Simulation summary

r2SCAN shifted to the HSE06 gap run on calcite CaCO3 in R-3c finished: refractive index at long wavelengths = 1.61, electronic permittivity = 2.60, refractive index at 589 nm = 1.63, birefringence at long wavelengths = 0.167, birefringence at 589 nm = 0.175, Abbe number = 67 [measured: refractive index 1.58 (chalk, powder, average index), electronic permittivity 2.17 (along c, infrared reflectance), size of the birefringence 0.17 (calcite, visible)]
r2SCAN+rVV10 shifted to the HSE06 gap run on C4H16N10O6Se in P-1 finished: refractive index at long wavelengths = 1.65, electronic permittivity = 2.72, refractive index at 589 nm = 1.67, birefringence at long wavelengths = 0.217, birefringence at 589 nm = 0.232, Abbe number = 44
r2SCAN+rVV10 shifted to the HSE06 gap run on Na2MgSnBr6 in R3, No. 146 finished: refractive index at long wavelengths = 1.97, electronic permittivity = 3.86, refractive index at 589 nm = 2.05, birefringence at long wavelengths = 0.004, birefringence at 589 nm = 0.003, Abbe number = 16
r2SCAN+U+rVV10 shifted to the HSE06 gap run on K2CoCl4 (potassium tetrachlorocobaltate) in P21/c, No. 14 finished: refractive index at long wavelengths = 1.63, electronic permittivity = 2.66, refractive index at 589 nm = 1.65, birefringence at long wavelengths = 0.005, birefringence at 589 nm = 0.005, Abbe number = 43
r2SCAN+rVV10 shifted to the HSE06 gap run on C5H6MnN8 in Fdd2, No. 43 finished: refractive index at long wavelengths = 1.86, electronic permittivity = 3.47, refractive index at 589 nm = 1.96, birefringence at long wavelengths = 0.374, birefringence at 589 nm = 0.408, onset of direct absorption at 1 per μm = 2.21 eV
r2SCAN+rVV10 shifted to the HSE06 gap run on Sb2OS2 (antimony oxysulfide) in Cmc21, No. 36 finished: refractive index at long wavelengths = 3.31, electronic permittivity = 11.0, refractive index at 589 nm = 4.07, birefringence at long wavelengths = 0.482, birefringence at 589 nm = 0.880, onset of direct absorption at 1 per μm = 1.15 eV [measured: Sb2OS2 (kermesite, P-1): refractive index 2.75 (at 589 nm, anisotropic crystal)]
r2SCAN+rVV10 shifted to the HSE06 gap run on KLiAg2Cl4 in I222 finished: refractive index at long wavelengths = 1.83, electronic permittivity = 3.34, refractive index at 589 nm = 1.87, birefringence at long wavelengths = 0.093, birefringence at 589 nm = 0.102, Abbe number = 26
r2SCAN+rVV10 shifted to the HSE06 gap run on C8H18N2O9 in P2/c, No. 13 finished: refractive index at long wavelengths = 1.57, electronic permittivity = 2.46, refractive index at 589 nm = 1.58, birefringence at long wavelengths = 0.159, birefringence at 589 nm = 0.167, Abbe number = 66
r2SCAN+rVV10 shifted to the HSE06 gap run on NaTlSnBr6 in P-31c, No. 163 finished: refractive index at long wavelengths = 1.98, electronic permittivity = 3.92, refractive index at 589 nm = 2.14, birefringence at long wavelengths = 0.006, birefringence at 589 nm = 0.013, onset of direct absorption at 1 per μm = 2.40 eV
r2SCAN+rVV10 shifted to the HSE06 gap run on Tl3YU2Te6 in C2/m, No. 12 finished: refractive index at long wavelengths = 3.06, electronic permittivity = 9.35, refractive index at 589 nm = 2.95, birefringence at long wavelengths = 0.226, birefringence at 589 nm = 0.572, onset of direct absorption at 1 per μm = 1.41 eV
r2SCAN shifted to the HSE06 gap + spin-orbit coupling run on SrBiCuS3 in Pnma, No. 62 finished: refractive index at long wavelengths = 2.95, electronic permittivity = 8.70, refractive index at 589 nm = 3.52, birefringence at long wavelengths = 0.100, birefringence at 589 nm = 0.366, onset of direct absorption at 1 per μm = 1.67 eV
r2SCAN+U shifted to the HSE06 gap run on Ca4VF10 in C2/m, No. 12 finished: refractive index at long wavelengths = 1.49, electronic permittivity = 2.23, refractive index at 589 nm = 1.50, birefringence at long wavelengths = 0.010, birefringence at 589 nm = 0.010, Abbe number = 84
r2SCAN+rVV10 shifted to the HSE06 gap run on TlPuGeS4 in P-1, No. 2 finished: refractive index at long wavelengths = 2.38, electronic permittivity = 5.65, refractive index at 589 nm = 2.50, birefringence at long wavelengths = 0.099, birefringence at 589 nm = 0.118, onset of direct absorption at 1 per μm = 2.56 eV
r2SCAN+U shifted to the HSE06 gap run on CuNiF4 in P21/c, No. 14 finished: refractive index at long wavelengths = 1.55, electronic permittivity = 2.41, refractive index at 589 nm = 1.57, birefringence at long wavelengths = 0.036, birefringence at 589 nm = 0.039, Abbe number = 54
r2SCAN+rVV10 shifted to the HSE06 gap run on CsZnScTe2Se in Cmcm, No. 63 finished: refractive index at long wavelengths = 2.60, electronic permittivity = 6.79, refractive index at 589 nm = 2.99, birefringence at long wavelengths = 0.229, birefringence at 589 nm = 0.539, onset of direct absorption at 1 per μm = 1.86 eV
r2SCAN+U shifted to the HSE06 gap run on Cs4UCl7 in C2/m, No. 12 finished: refractive index at long wavelengths = 1.63, electronic permittivity = 2.66, refractive index at 589 nm = 1.67, birefringence at long wavelengths = 0.008, birefringence at 589 nm = 0.025, Abbe number = 13
r2SCAN shifted to the HSE06 gap run on Na3Cr2PuS6 in C2/m finished: refractive index at long wavelengths = 2.49, electronic permittivity = 6.22, refractive index at 589 nm = 3.14, birefringence at long wavelengths = 0.347, birefringence at 589 nm = 1.128, onset of direct absorption at 1 per μm = 2.01 eV
r2SCAN+U shifted to the HSE06 gap run on NaTi2(P2O7)2 in P1 finished: refractive index at long wavelengths = 1.72, electronic permittivity = 2.97, refractive index at 589 nm = 1.68, birefringence at long wavelengths = 0.050, birefringence at 589 nm = 0.154, onset of direct absorption at 1 per μm = 1.96 eV
r2SCAN+rVV10 shifted to the HSE06 gap run on TlYI4 in C2/m finished: refractive index at long wavelengths = 2.15, electronic permittivity = 4.64, refractive index at 589 nm = 2.27, birefringence at long wavelengths = 0.129, birefringence at 589 nm = 0.172, onset of direct absorption at 1 per μm = 3.08 eV
r2SCAN shifted to the HSE06 gap run on Ca4SbAsO in I4mm, No. 107 finished: refractive index at long wavelengths = 2.66, electronic permittivity = 7.09, refractive index at 589 nm = 3.16, birefringence at long wavelengths = 0.052, birefringence at 589 nm = 0.324, onset of direct absorption at 1 per μm = 2.05 eV
r2SCAN+rVV10 shifted to the HSE06 gap run on C15H15FN4O2S2 in P-1 finished: refractive index at long wavelengths = 1.78, electronic permittivity = 3.17, refractive index at 589 nm = 1.83, birefringence at long wavelengths = 0.148, birefringence at 589 nm = 0.174, Abbe number = 21
r2SCAN+U+rVV10 shifted to the HSE06 gap run on Rb2CoCl5 in P2/m, No. 10 finished: refractive index at long wavelengths = 1.89, electronic permittivity = 3.56, refractive index at 589 nm = 2.32, birefringence at long wavelengths = 0.246, birefringence at 589 nm = 0.784, onset of direct absorption at 1 per μm = 1.72 eV
r2SCAN shifted to the HSE06 gap run on Li2Sr2ZrS5 in C2/m finished: refractive index at long wavelengths = 2.34, electronic permittivity = 5.46, refractive index at 589 nm = 2.53, birefringence at long wavelengths = 0.156, birefringence at 589 nm = 0.214, onset of direct absorption at 1 per μm = 2.52 eV
r2SCAN shifted to the HSE06 gap run on Hf3Sn2S8 in C2/m, No. 12 finished: refractive index at long wavelengths = 2.95, electronic permittivity = 8.69, refractive index at 589 nm = 3.74, birefringence at long wavelengths = 0.112, birefringence at 589 nm = 0.430, onset of direct absorption at 1 per μm = 1.79 eV
r2SCAN+U shifted to the HSE06 gap run on ScCrO4 in C2221 finished: refractive index at long wavelengths = 2.25, electronic permittivity = 5.07, refractive index at 589 nm = 2.66, birefringence at long wavelengths = 0.129, birefringence at 589 nm = 0.213, onset of direct absorption at 1 per μm = 1.91 eV
r2SCAN+U shifted to the HSE06 gap run on LiCrAmF6 in P21/c, No. 14 finished: refractive index at long wavelengths = 3.29, electronic permittivity = 10.8, refractive index at 589 nm = 1.23, birefringence at long wavelengths = 2.149, birefringence at 589 nm = 0.474, onset of direct absorption at 1 per μm = 0.47 eV
r2SCAN shifted to the HSE06 gap run on P3Te2O12 in R-3, No. 148 finished: refractive index at long wavelengths = 1.91, electronic permittivity = 3.66, refractive index at 589 nm = 1.76, birefringence at long wavelengths = 0.023
r2SCAN shifted to the HSE06 gap run on K2CaZn2O4 in C2/m finished: refractive index at long wavelengths = 1.77, electronic permittivity = 3.15, refractive index at 589 nm = 1.81, birefringence at long wavelengths = 0.057, birefringence at 589 nm = 0.063, Abbe number = 25
r2SCAN+rVV10 shifted to the HSE06 gap run on C6H6N4O3Pb in P-1, No. 2 finished: refractive index at long wavelengths = 1.93, electronic permittivity = 3.72, refractive index at 589 nm = 1.99, birefringence at long wavelengths = 0.434, birefringence at 589 nm = 0.487, Abbe number = 20
r2SCAN shifted to the HSE06 gap run on K3LiPb3O8 in R-3m finished: refractive index at long wavelengths = 1.98, electronic permittivity = 3.93, refractive index at 589 nm = 2.07, birefringence at long wavelengths = 0.129, birefringence at 589 nm = 0.151, onset of direct absorption at 1 per μm = 2.97 eV
r2SCAN+U shifted to the HSE06 gap run on TlBiCoF6 in P3, No. 143 finished: refractive index at long wavelengths = 1.70, electronic permittivity = 2.91, refractive index at 589 nm = 1.73, birefringence at long wavelengths = 0.043, birefringence at 589 nm = 0.046, Abbe number = 36
r2SCAN+U shifted to the HSE06 gap run on Rb3K3CoF8 in R-3m, No. 166 finished: refractive index at long wavelengths = 1.42, electronic permittivity = 2.00, refractive index at 589 nm = 1.42, birefringence at long wavelengths = 0.000, birefringence at 589 nm = 0.000, Abbe number = 79